Computed values

AgPO3 in C2/m was studied in HISS+SOC, where its computed lowest direct bandgap equals 2.669 eV and its harmonic mean of the directional hole effective masses equals 1.004 m_e.
the NaLiO2(11-20) surface in P6_3/mmc, #194 (thickness t = 8.2 Å) was studied in DFT (r2SCAN), where its computed lowest direct bandgap equals 2.154 eV.
Within DFT (PBEsol), Y4Al3GaO12 in P-1, #2 is found to have a computed lowest direct bandgap of 5.503 eV.
Within HISS, Ca2Al2Se5 in P-3m1, #164 ((0001) biaxial strain, ε∥ = +1.5%, ε⊥ = 0) is found to have a computed lowest direct bandgap of 2.045 eV.
Within DFT (r2SCAN), α-quartz silica (+6.75% shear, axes [1-100] and [0001]) is found to have a computed lowest direct bandgap of 6.793 eV. In the lab, unstrained SiO2 (P42/mnm) shows an optical gap of 8.75 eV (single crystal, 290 K, optical absorption threshold).
Within hybrid DFT (HSE06), Sr2ZrTiO6 in C2/m, #12 ((001)-plane biaxial strain: +0.8%) is found to have a computed lowest direct bandgap of 4.180 eV.
selenium (Se) in C2/c, #15 was studied in HSEsol, where its computed lowest direct bandgap equals 1.256 eV. In the lab, Se (P3221) shows a smallest direct gap of 1.95 eV (at an unstated temperature).
Zr2HfS2Se4 in P3m1, #156 ((0001) biaxial strain, ε∥ = +1.5%, ε⊥ = 0) was studied in HLE17, where its computed lowest direct bandgap equals 1.194 eV.
Within r2SCANh, RbLaO2 in P6_3/mmc, #194 is found to have a computed lowest direct bandgap of 4.858 eV.
SrCaHf2N4 in P4mm, #99 was studied in r2SCAN0, where its computed lowest direct bandgap equals 3.768 eV.
Within HSE03, O3-NaCoO2 in R-3m (+1% uniaxial strain along [1-100], other dimensions held) is found to have a computed lowest direct bandgap of 3.906 eV.
Mg2Pb5S5Se2 in Cm, #8 was studied in DFT (PBEsol), where its computed lowest direct bandgap equals 0.661 eV.
Pb3CdS4 in P-43m, #215 was studied in r2SCAN+rVV10, where its computed lowest direct bandgap equals 1.469 eV.
CdHg2Zn2S5 in R3m (at 8 GPa) was studied in M06, where its computed lowest direct bandgap equals 2.263 eV.
Within HSEsol, Mg4Bi2O in I4/mmm is found to have a computed lowest direct bandgap of 1.110 eV and a harmonic mean of the directional hole effective masses of 0.257 m_e.
KLi2Sb in Fm-3m, #225 was studied in HSE03, where its computed lowest direct bandgap equals 2.253 eV.